Task: estimate the GGA-PBE result for Al2C2Hf3W in P3m1.
Answer: mean atomic volume 15.8 Å^3/atom

Q: What does r2SCAN meta-GGA give for ScIrB2 in Pnma?
A: The mean atomic volume is 11.3 Å^3/atom.

Task: estimate the r²SCAN+rVV10 result for Y(OH)F2·H2O in C2/m.
Answer: mean atomic volume 9.2 Å^3/atom

Task: estimate the r2SCAN meta-GGA result for Co2Hf in P6_3/mmc.
Answer: mean atomic volume 13.6 Å^3/atom
Experiment gives Co2Hf (Fd-3m) a volume of 13.68 Å³/atom (diffraction).